When ZrMo2 (Fd-3m) at ambient pressure is measured, the volume is 18.20 Å³/atom (diffraction). DFT (r2SCAN) predicts that C15 ZrMo2 (#227) (at p = 10 GPa) has a volume of 17.4 Å³/atom. DFT-PBE predicts that rhombohedral In2O3 (under biaxial strain of +1.2% in the (0001) plane) (remark: doubtful) has a static dielectric constant of 14.6. r²SCAN+rVV10 gives α-MgSO4 a magnetic moment of 0.00 μB/atom. Stillinger-Weber (force field) gives ordered CdS0.75Te0.25 (#38) (+3% biaxial strain in (010), no Poisson relaxation) an energy relative to the unstrained cell of 19.36 meV/atom and a mean in-plane stress, positive in tension of 3.640 GPa. DFT (r2SCAN) predicts that Na2Sr(CO3)2 (P1) has a magnetic moment of 0.00 μB/atom. DFT (r2SCAN) predicts that intermetallic Y4Co4Ga (#12) has a volume of 19.6 Å³/atom. PET-OMAD-S+D3(BJ) (machine-learned potential) predicts that CuI (P4/nmm) (+2% uniaxial strain along [110]) has an energy relative to the unstrained cell of 0.492 meV/atom and a uniaxial stress, positive in tension of 0.340 GPa. r²SCAN, from the optical spectrum gives intermetallic Li2Pt2Sn (#156) a plasma energy of the free electrons of 4.85 eV. a calculation of effective masses (r²SCAN on HSE06+D3's structure, without spin-orbit coupling) gives WMo2Te6 (tungsten molybdenum telluride) (#187) a hole mass in the lightest direction of 1.16 mₑ, a holes' distance to the next band at their edge of 0.17 eV, an electrons' least distance to the next band, among the states near their edge of 0.21 eV and a holes' least distance to the next band, among the states near their edge of 0.05 eV. DFT (r2SCAN) gives Cs2AgPS4 (#5) an electronic permittivity by r2SCAN of 3.71. r²SCAN+rVV10 gives CdGa2SiSb4 (I-42m) a density of 5.45 g/cm³, an energy above competing phases of 45 meV/atom and a cohesive energy of 3.00 eV/atom. r²SCAN+rVV10 gives Mo3O8Cl2 (#1) a volume of 16.1 Å³/atom.